{"formula": "cubic F2Sr", "measured": "Debye temperature 380 K (from elastic constants, ultrasonic elastic constants at low temperature)", "xc": "HSE06+D3", "ΘD [K]": 378}
{"formula": "Ca2PdPt4Sn3 intermetallic", "sg": "P-4m2", "xc": "DFT (r2SCAN)", "bare plasma frequency ωpl [eV]": 3.82, "vF,rms [×10⁵ m/s]": 5.66, "electrical resistivity times electron MFP [×10⁻¹⁶ Ω m²]": 19.9, "smallest intraband plasma frequency [eV]": 3.81, "highest plasma frequency ωp in any direction [eV]": 3.84, "resistivity × MFP along the best axis [×10⁻¹⁶ Ω m²]": 19.5}